First-principles data

Formula & Symmetry & System & Theory & Remark & Result & lab value \\
\hline
LaAu3In7 & R-3c & - & r²SCAN & - & wavelength (dip in reflectance) 420 nm; reflectance (dip in reflectance) 64 % & - \\
hafnium telluride (HfTe5) & Cmcm & at 600 K & r2SCAN+rVV10 & - & median free path (heat carriers) 9.5 nm; median speed (heat carriers) 1.5 km/s; median lifetime (heat carriers) 6.3 ps & - \\
sodium scandium silver fluoride (Na2ScAgF6) & R3 & Cl dopant on a F site (Cl(F)) (4-fold site), 1 in 24 & HSE & - & lattice constant a 5.836 Å; lattice constant c 15.50 Å; mean distance from the doped site to its 4 nearest neighbours 2.562 Å; change in volume per atom 3.021 % & - \\
intermetallic BaRh3In2 & P6/mmm & - & r²SCAN & metallic, and in good metals electrons carry most of the heat & bulk over shear modulus 2.01; longitudinal sound speed 4.44 km/s; transverse sound speed 2.43 km/s; mean sound speed 2.71 km/s; Debye temperature 292 K; minimum lattice thermal conductivity 0.68 W/(m K) & - \\
KDyS2(0001) covered by TiSi2(001) (Fddd) & - & - & r2SCAN+rVV10 & this method failed a lab check: work of separation & work of separation 0.27 J/m² & - \\
C2 In1 Nb4 Si1 & P-6m2 & on the lattice of Nb4InGaC2 & GGA-PBEsol & - & phonon-limited resistivity at 300 K 29.7 μΩ cm & - \\
intermetallic Zr3VCo8 & R3m & - & r2SCAN+SOC & - & spin magnetisation 0.78 T & - \\
ZnO-Ga2O3 glass (27.4 mol% Ga2O3, balance ZnO) & - & - & r²SCAN & a learned potential made the glass & static dielectric constant 11.780 & - \\
intermetallic Mg6PdGa2 & P-62m & - & r²SCAN & - & states at the Fermi level 0.37 per eV per atom & - \\
lanthanum palladium platinum boride (La2PdPt6B) & R-3m & - & r²SCAN & - & plasma frequency 3.65 eV; rms Fermi velocity 3.65 ×10⁵ m/s; resistivity times mean free path 14.9 ×10⁻¹⁶ Ω m²; lowest plasma frequency 3.45 eV; highest plasma frequency 4.03 eV; resistivity times mean free path along best axis 12.1 ×10⁻¹⁶ Ω m² & - \\
Ta5Hf4Ni & P4/mmm & - & GGA-PBEsol & - & volume 18.4 Å³/atom & - \\
O1 Se2 V1 Y1 & C2/m & at 10 GPa & r²SCAN & - & longest distance from V to its first shell of neighbours 2.491 Å; change in volume -8.642 % & - \\
F8 Si1 Sr2 & C2/m & - & r²SCAN & elastically unstable & elastic constant (C46) 10.7 GPa & - \\
cesium chloride (CsCl3) & R-3m & - & G0W0+BSE & - & binding energy of the lowest direct exciton 3.727 eV; energy of the lowest bright exciton 5.012 eV & - \\
Al1 O6 Sb1 V1 & P42nm & at 600 K & r2SCAN+U & - & lattice thermal conductivity (a) 8.5 W/(m K); lattice thermal conductivity (b) 8.5 W/(m K); lattice thermal conductivity (c) 10 W/(m K) & - \\
niobium titanium carbide (Nb2Ti3C5) & C2/m & (100) facet, 17.8 Å film & r²SCAN & - & theoretical band gap 0.00 eV & - \\
intermetallic ScMoAl & Amm2 & - & r²SCAN & metallic, and in good metals electrons carry most of the heat & bulk over shear modulus 2.11; longitudinal sound speed 6.30 km/s; transverse sound speed 3.39 km/s; mean sound speed 3.79 km/s; Debye temperature 431 K; minimum lattice thermal conductivity 1.1 W/(m K) & - \\
scandium selenide (ScSe5) & Cmcm & - & r2SCAN+rVV10 & - & field gradient Vzz (Sc) 0.65 ×10²¹ V/m²; field gradient's asymmetry (Sc) 0.28; quadrupole coupling size (Sc) 3.44 MHz; highest NQR line (Sc) 0.730 MHz & - \\
silver chromium tin sulfide (AgCrSnS3) & Cmcm & - & r²SCAN & - & electron density of states mass 4.1 m_e; effective density of conduction states at 300 K 2.1e+20 per cm³; distance to the next conduction band of its spin 0.01 eV; hole mass 1.0 m_e; hole density of states mass 1.6 m_e; effective density of valence states at 300 K 5e+19 per cm³ & - \\
intermetallic Pt5Cu & C2/m & - & r²SCAN & - & elastic constant (C44) 51.6 GPa; elastic constant (C55) 81.8 GPa; elastic constant (C66) 90.3 GPa; elastic constant (C15) -14.0 GPa; elastic constant (C25) 8.6 GPa; elastic constant (C35) -3.3 GPa & - \\
Fm-3m Al(111) on P63/mmc SrCuAs(11-20), fit 4 & - & - & r2SCAN+rVV10 & this method failed a lab check: work of separation & work of separation 1.29 J/m² & - \\
iron zinc carbide (Fe2ZnC) & R3m & - & r²SCAN & - & width of hyperbolic range 0.00 eV; mean interband ε2 from 800 to 2500 nm 20 & - \\
Ag2 Ba1 S2 Se2 Sn1 & C2 & - & HSE & - & shortest distance from Ag to its first shell of neighbours 2.469 Å; longest distance from Ag to its first shell of neighbours 3.189 Å & - \\
Zr2MoAg & P4/mmm & - & r²SCAN & metallic, and in good metals electrons carry most of the heat & electronic thermal conductivity by Wiedemann Franz at 300 K 25 W/(m K); bulk over shear modulus 3.73; longitudinal sound speed 4.54 km/s; transverse sound speed 2.02 km/s; mean sound speed 2.28 km/s; Debye temperature 252 K; minimum lattice thermal conductivity 0.66 W/(m K) & - \\
platinum boride (Pt2B) & P63/mmc & +2.25% biaxial strain in the (0001) plane & r²SCAN & - & volume 13.1 Å³/atom & - \\
C14H26CoO6 & P-1 & - & r2SCAN+rVV10 & - & elastic constant (C44) 6.7 GPa; elastic constant (C55) 9.7 GPa; elastic constant (C66) 11.4 GPa; elastic constant (C14) 3.4 GPa; elastic constant (C15) 0.6 GPa; elastic constant (C16) 2.2 GPa & - \\
strontium silver magnesium fluoride (SrAgMgF6) & P42nm & - & r2SCAN shifted to the HSE06 gap & - & refractive index at long wavelengths 1.54; electronic permittivity 2.36; refractive index at 589 nm 1.58; birefringence at long wavelengths 0.032; birefringence at 589 nm 0.048; onset of direct absorption at 1 per μm 2.56 eV & - \\
TaSi2 on AlN(10-10) & - & - & r2SCAN with HSE06 band edges & this method failed its lab check & electron barrier 2.09 eV; hole barrier 3.52 eV & - \\
orthorhombic perovskite CaRuO3 & - & - & r²SCAN & - & absorption of a small sphere in water (400 to 700 nm) 7.9 μm²/μm³; absorption of a small sphere in water (700 to 1350 nm) 17 μm²/μm³ & - \\
B1 Bi1 Ra1 S4 & C2/m & - & HSE & - & theoretical least direct gap 2.96 eV; theoretical band gap with spin-orbit coupling 2.42 eV; theoretical least direct gap with spin-orbit coupling 2.69 eV & - \\
scandium nickel germanide (Sc9Ni5Ge8) & Immm & - & r²SCAN & - & rms displacement at 298 K (Ge, a) 0.074 Å; rms displacement at 298 K (Ge, b) 0.078 Å; rms displacement at 298 K (Ge, c) 0.078 Å & - \\
T′-Nd2CuO4 & I4/mmm & - & r2SCAN+rVV10 & - & lattice constant a 3.938 Å; lattice constant c 12.207 Å & a = 3.949, c = 12.187 Å (293 K, diffraction) \\